{"formula": "Ta₃Au", "sg": "No. 65", "xc": "LDA", "volume per atom [Å^3/atom]": 17.0, "lab value": "Ta3Au (Pm-3n): volume 17.78 Å³/atom (diffraction)"}
{"formula": "Zr₄In₂AlGa", "sg": "No. 65", "case": "superlattice with a 1 + 1 repeat", "xc": "OFR2", "volume per atom [Å^3/atom]": 20.1}